Calculated properties

Calculations on cubic scandium phosphide (ScP) [Fm-3m] with PET-MAD, harmonic (on a structure that the potential relaxed and DFT didn't) yield an upper-to-lower edge frequency ratio of the lowest phonon band gap (machine-learning potential, 1 if no gap) of 1, a vibrational zero-point energy calculated with a machine learning force field of 43.6 meV per atom, a vibrational contribution to the entropy at T = 298 K (ML potential) of 49.2 J/(mol K) and a lattice specific heat Cv at 298 K (harmonic phonons, ML potential) of 44.6 J/(mol K). Calculations on NaCl-type barium oxide (BaO) (at 1.5 GPa) with PET-OMAD-S (machine-learned potential) yield an average linear thermal expansion coefficient at 300 K of 14.87 ppm/°C, an average Grüneisen parameter at 300 K of 1.831, a Cp at 300 K of 48.14 J/(mol K) and a S at 298.15 K of 73.20 J/(mol K). As measured, BaO (Fm-3m) at ambient pressure has a linear thermal expansion coefficient of 17.8 10⁻⁶/K (mean), a Grüneisen parameter of 1.56, a heat capacity of 47.278 J/(mol K) (298.15 K) and a standard entropy of 70.2 J/(mol K) (298 K). With a learned potential, harmonic, on a structure that the potential relaxed and DFT didn't, we obtain for thortveitite-type yttrium disilicate (Y2Si2O7) (element: Y) an upper-to-lower edge frequency ratio of the lowest phonon band gap (machine-learning potential, 1 if no gap) of 1.01, a vibrational zero-point energy calculated with a machine learning force field of 85.5 meV per atom, a vibrational contribution to the entropy at T = 298 K (ML potential) of 179 J/(mol K), an average vibrational frequency of Y from a machine-learning potential of 200 1/cm and a MLIP-predicted per-axis RMS thermal displacement of Y atoms at 298 K of 0.067 angstrom. Calculations on tetragonal LuCoGa₅ [P4/mmm] with PBEsol with the coupling to phonons yield a γ of 5.44 mJ/(mol K²). Experimentally, LuCoGa5 (P4/mmm) has a Sommerfeld coefficient of 5.999 mJ/(mol K²) (roughly, on a single crystal). Calculations on LiMnGeF7 [C2] with a learned potential, harmonic, on a structure that the potential relaxed and DFT didn't yield an upper-to-lower edge frequency ratio of the lowest phonon band gap (machine-learning potential, 1 if no gap) of 1.07, a vibrational zero-point energy calculated with a machine learning force field of 60.1 meV per atom and a vibrational contribution to the entropy at T = 298 K (ML potential) of 213 J/(mol K). With DFT (PBEsol), we obtain for half-Heusler ScNiSb [F-43m] an average linear thermal expansion coefficient at 300 K of 9.752 ppm/°C, an average Grüneisen parameter at 300 K of 1.598, a Cp at 300 K of 70.65 J/(mol K) and a S at 298.15 K of 89.58 J/(mol K). With PET-OMAD, quasi-harmonic to first order, at constant pressure (on a structure that the potential relaxed and DFT didn't), we obtain for tetragonal CaIrSi₃ [I4mm] a heat capacity at constant pressure at 300 K by a learned potential of 115.5 J/(mol K). With PET-OMAD-S (machine-learned potential), we obtain for scheelite-type calcium tungstate (CaWO4) a frequency of the lowest Γ-point optical mode (negative values denote imaginary frequencies) of 72.25 1/cm, an average linear thermal expansion coefficient at 300 K of 10.86 ppm/°C, an average Grüneisen parameter at 300 K of 1.074, a Cp at 300 K of 115.14 J/(mol K) and a S at 298.15 K of 131.58 J/(mol K). In experiments on CaWO4 (I41/a), the linear thermal expansion coefficient is 14.1 10⁻⁶/K (scheelite, polycrystal, 298 to 1123 K, dilatometry), the Grüneisen parameter is 1.13 (tetragonal, 295 K, Hill average of measured adiabatic single-crystal elastic constants), the heat capacity is 114.1 J/(mol K) (single crystal, 298.15 K, adiabatic calorimetry) and the standard entropy is 126.4 J/(mol K) (298.15 K, evaluated compilation). With DFT (PBEsol), we obtain for tetragonal beryllium hydride (BeH₂) [P4₂/mnm] (remark: doubtful) an average linear thermal expansion coefficient at 300 K of 12.29 ppm/°C, a linear thermal expansivity normal to the c-axis at 300 K of 19.22 ppm/°C, a linear thermal expansion coefficient parallel to the c axis at 300 K of -1.572 ppm/°C, an average Grüneisen parameter at 300 K of 1.108, a Cp at 300 K of 28.488 J/(mol K) and a S at 298.15 K of 18.903 J/(mol K). As measured, BeH2 (phase not stated) has a standard entropy of 4.2 cal/(mol K) (298 K). With a learned potential, quasi-harmonic to first order, at constant pressure, on a structure that the potential relaxed and DFT didn't, we obtain for orthorhombic BaSrPb [Pnma] a heat capacity at constant pressure at 300 K by a learned potential of 75.6 J/(mol K). With a learned potential, harmonic, at constant volume, on a structure that the potential relaxed and DFT didn't, we obtain for rhombohedral SrCa₂WO₆ [R3] a lattice specific heat Cv at 298 K (harmonic phonons, ML potential) of 196 J/(mol K). Calculations on Ta2TiB6 [R-3m] with DFT (PBEsol) yield an average linear thermal expansion coefficient at 300 K of 5.074 ppm/°C, an average Grüneisen parameter at 300 K of 1.546, a Cp at 300 K of 143.19 J/(mol K) and a S at 298.15 K of 115.74 J/(mol K).